Calculated properties

DFT (r2SCAN) gives monoclinic Sr5Cr2N6 (C2/c, no. 15) a mean phonon frequency of 295 cm-1, a Debye temperature of the mean phonon frequency of 566 K, a widest phonon gap of 71 cm-1, a zero point energy of 54.9 meV/atom and an isochoric specific heat at 298 K of 0.424 J/(g K). DFT (PBEsol) predicts that the (110) surface of Ti2TaGe (P4/mmm) (7.0 Å film) has a surface energy of 2.00 J/m2. r²SCAN+rVV10 gives monoclinic Ta2NbSe6 (C2/m, no. 12) a nearest neighbours (Ta–Se) of 2.50 Å and a nearest neighbours (Nb–Se) of 2.63 Å. DFT (PBEsol) predicts that monoclinic Co2Pt (C2/m, no. 12) (parallel spins) has a largest spin moment on one atom of 1.774 μB, a density of states within about 0.4 eV of the Fermi level of 0.999 states/eV per atom and a spin polarisation near the Fermi level of -56.17 %. r²SCAN+rVV10 predicts that SrSbAs (P21/m) has a permittivity at 633 nm (ε1) of -6.8 and a permittivity at 633 nm (ε2) of 14. DFT (r2SCAN) gives orthorhombic LaCo2GaC (Cmcm, no. 63) a net moment of 0.00 μB/atom. DFT (r2SCAN) predicts that tetragonal Sr5PdAu2 (I4/mcm, no. 140) has a nearest neighbours (Au–Au) of 2.85 Å, a nearest neighbours (Sr–Au) of 3.24 Å and a nearest neighbours (Sr–Pd) of 3.45 Å. DFT (r2SCAN) gives monoclinic NaLi2ZnF6 (C2/c, no. 15) a magnetisation of 0.10 T. DFT (r2SCAN) gives Sn on the As site (Sn_{As}) in triclinic Cs2Al2As2O9 (P-1, no. 2) (1 out of 8) (remark: doubtful: two programs disagree under PBEsol) a substitution energy of 2.57 eV. r²SCAN+U shifted to the HSE06 gap predicts that CsSn2VF8 (P-1) has an onset of direct absorption at 1 per μm of 3.58 eV, a theoretical onset above band gap of 0.16 eV, an onset of direct absorption at 10 per μm of 5.93 eV, a direct absorption at 589 nm of 0.00 per μm and an efficiency of an ideal solar cell 0.5 μm thick by direct absorption of 0.4 %. r²SCAN with HSE06 band edges predicts that Cl on the O site (Cl_{O}) in orthorhombic ordered Sn0.5Ge0.5O2 (Cmmm, no. 65) (4i site, fractional coordinates 0, 0.32, 0, growth regime where this defect forms most readily) (remark: further charges may be stable) has a formation energy with Fermi level at valence band top (charge 0) of 2.95 eV. DFT (r2SCAN) predicts that hexagonal MgRh6Ge4 (P-6m2, no. 187) has a plasma frequency of 3.14 eV, a rms Fermi velocity of 3.91 ×10⁵ m/s, a resistivity times mean free path of 21.0 ×10⁻¹⁶ Ω m², a lowest plasma frequency of 2.90 eV, a highest plasma frequency of 3.58 eV and a resistivity times mean free path along best axis of 16.7 ×10⁻¹⁶ Ω m². DFT (r2SCAN) predicts that tetragonal RaCo2P2 (I4/mmm, no. 139) has a theoretical band gap of 0.00 eV. DFT (r2SCAN) gives HfTiCSb (P63mc) an interband ε2 (0.5 eV) of 48, an interband ε2 (0.75 eV) of 34, an interband ε2 (1 eV) of 27, an interband ε2 (1.25 eV) of 27, an interband ε2 (1.5 eV) of 25 and an interband ε2 (2 eV) of 20. DFT (r2SCAN) predicts that monoclinic Ca2Au3Ga2 (C2/m, no. 12) has a mean Bader basin volume (Ca) of 14.1 Å³, a mean Bader basin volume (Au) of 26.3 Å³ and a mean Bader basin volume (Ga) of 19.5 Å³. DFT (PBEsol) gives Cu3Au-type Ni3Sn (ε_[001] = +2.4%, uniaxial) a theoretical band gap of 0.00 eV. As measured, unstrained Ni3Sn (P63/mmc) has a band gap of 0 eV (a metal, no gap). DFT (r2SCAN) predicts that orthorhombic Ni2Zn2Al (Imma, no. 74) has a nearest neighbours (Ni–Al) of 2.44 Å and a nearest neighbours (Ni–Zn) of 2.44 Å. r²SCAN+D3(BJ) predicts that CdI2-type vanadium ditelluride (remark: doubtful) has a lowest optical phonon at the zone centre (negative if imaginary) of 77.66 cm⁻¹. r²SCAN+rVV10 gives PtCr2O8 (C2/m) a highest phonon frequency of 1096 cm-1, a highest longitudinal phonon frequency at gamma of 1095 cm-1, a mean phonon frequency of 437 cm-1, a Debye temperature of the mean phonon frequency of 839 K, a widest phonon gap of 217 cm-1 and a zero point energy of 81.3 meV/atom. r²SCAN shifted to the HSE06 gap gives trigonal YbBPO5 (P3221, no. 154) a refractive index at 589 nm (across c) of 1.71 and a refractive index at 589 nm (along c) of 1.73. PBEsol with spin–orbit coupling predicts that ThPtGa (P-62m) has a highest phonon energy of 23 meV. r²SCAN+D3(BJ) gives Mg substituting for Nb in 1T-NbS2 (P-3m1) (11.1% Mg) a density of states within about 0.4 eV of the Fermi level of 0.420 states/eV per atom. DFT (r2SCAN) predicts that tetragonal ordered Sr2Ga0.5Al0.5 (P4/mmm, no. 123) has an interband ε2 (3 eV) of 4.5 and an interband ε2 (5 eV) of 3.1. the study of a defect (r²SCAN, against HSE06's band edges) predicts that Sb on the Si site (Sb_{Si}) in tetragonal silicon disulfide has a defect's formation energy in mid-gap, under the growth that favours it of 1.27 eV. DFT (r2SCAN) gives Sr-celsian (strontium aluminosilicate) (C2/c, no. 15) an electron Frohlich coupling of 3.24, an electron polaron binding of 170 meV, an electron polaron mass of 0.94 m_e and a mean longitudinal polar phonon of 50 meV. DFT (r2SCAN) gives orthorhombic BaCa7Mg5 (Imm2, no. 44) a volume of 36.0 Å³/atom. DFT (r2SCAN) predicts that hexagonal Ta4Fe3 (P6/mmm, no. 191) has a field gradient Vzz (Fe) of -0.82 ×10²¹ V/m² and a field gradient's asymmetry (Fe) of 0.15. DFT (r2SCAN) gives the (001) face of orthorhombic Ti2GaGe3 (Amm2, no. 38) a surface energy of 1.22 J/m2. DFT (r2SCAN) predicts that triclinic Ag5Al3 (P-1, no. 2) has a states at the Fermi level per eV per atom of its element (Ag 4d) of 0.045 and a states at the Fermi level per eV per atom of its element (Al 3p) of 0.33. DFT (r2SCAN) predicts that K2BaP2O7 (R32) has an energy above hull of 71 meV/atom, a cohesive energy of 5.17 eV/atom and a density of 3.07 g/cm³. DFT (r2SCAN) predicts that Ba4AgF10 (R-3m) has an electrons per atom (filled shells, Ag 4d) of 9.3, a band centre from the valence band top (filled shells, Ag 4d) of -2.37 eV, an electrons per atom (filled shells, Ba 5p) of 5.9, a band centre from the valence band top (filled shells, Ba 5p) of -10.05 eV, an electrons per atom (filled shells, F 2p) of 5.8 and a band centre from the valence band top (filled shells, F 2p) of -2.67 eV. DFT (r2SCAN) predicts that Sb2Ga2AlN5 (R3m) has a density of states within about 0.2 eV of the Fermi level of 0.500 states/eV per atom.